Computed values

Task: estimate the PBEsol+DMFT result for Zr<sub>4</sub>RuAlC<sub>2</sub> in P-6m2, no. 187.
Answer: γ<sub>el</sub> 12.192 mJ/(mol K²)

Q: What does r2SCAN give for Mg<sub>3</sub>Ni<sub>4</sub>Ge<sub>4</sub> in Immm, no. 71?
A: The energy above the convex hull is 59 meV per atom, the E<sub>coh</sub> is 3.86 eV atom⁻¹, the DOS at the Fermi level is 0.40 per eV per atom, the bare electronic specific heat coefficient γ is 10.3 mJ/(mol K²) and the ρ<sub>calc</sub> is 6.12 g cm⁻³.

Task: estimate the r2SCAN+rVV10 result for Ce<sub>3</sub>SbSe<sub>2</sub> in P-3m1, no. 164.
Answer: energy above the convex hull 8 meV per atom, E<sub>coh</sub> 5.41 eV atom⁻¹, DOS at the Fermi level 0.64 per eV per atom, bare electronic specific heat coefficient γ 9.06 mJ/(mol K²), ρ<sub>calc</sub> 6.63 g cm⁻³ and formation energy with SOC -1.869 eV atom⁻¹

Q: What does harmonic phonons (r2SCAN+U, with PBEsol+U's Born charges) give for strontium nickel molybdate (Sr2NiMoO6) in I4/m, no. 87?
A: The ratio of upper to lower edge of the lowest phonon band gap (r2SCAN+U, 1 if no gap) is 1.07, the vibrational zero-point energy at the r2SCAN+U level is 59.9 meV per atom, the phonon entropy at 298 K calculated with r²SCAN+U is 224 J/(mol K) and the r2SCAN+U harmonic constant-volume heat capacity at 298 K is 199 J/(mol K).
Experiment gives it a standard entropy of 231.3 J/(mol K) (298.15 K, relaxation and adiabatic calorimetry) and a heat capacity of 202.3 J/(mol K) (298.15 K, adiabatic calorimetry).

Task: estimate the r2SCAN+rVV10 result for EuZn<sub>2</sub>Sb<sub>2</sub> in P-3m1, no. 164.
Answer: energy above the convex hull 0.0 meV per atom, E<sub>coh</sub> 2.86 eV atom⁻¹, DOS at the Fermi level 0.12 per eV per atom, bare electronic specific heat coefficient γ 1.40 mJ/(mol K²), ρ<sub>calc</sub> 6.75 g cm⁻³ and formation energy with SOC -0.589 eV atom⁻¹

Q: What does r2SCAN give for Y<sub>4</sub>ZnIn in P4/mmm, no. 123?
A: The energy above the convex hull is 53 meV per atom, the E<sub>coh</sub> is 3.72 eV atom⁻¹, the DOS at the Fermi level is 0.62 per eV per atom, the bare electronic specific heat coefficient γ is 8.70 mJ/(mol K²) and the ρ<sub>calc</sub> is 5.33 g cm⁻³.

Q: What does r2SCAN give for tetragonal triiron boride (Fe3B) in I-4, no. 82?
A: The mass-specific heat capacity at room temperature is 0.488 J/(g K) and the electronic specific heat C<sub>el</sub> is 1.6 J/(mol K).

Task: estimate the r2SCAN result for half-Heusler URhSb.
Answer: energy above the convex hull 0.0 meV per atom, E<sub>coh</sub> 5.26 eV atom⁻¹, DOS at the Fermi level 0.23 per eV per atom, bare electronic specific heat coefficient γ 1.65 mJ/(mol K²), ρ<sub>calc</sub> 10.85 g cm⁻³ and formation energy with SOC -0.792 eV atom⁻¹
Experiment gives it a Sommerfeld coefficient of 2.1 mJ/(mol K²) (MgAgAs type, low-temperature C/T, lowest T or extrapolated to 0 K).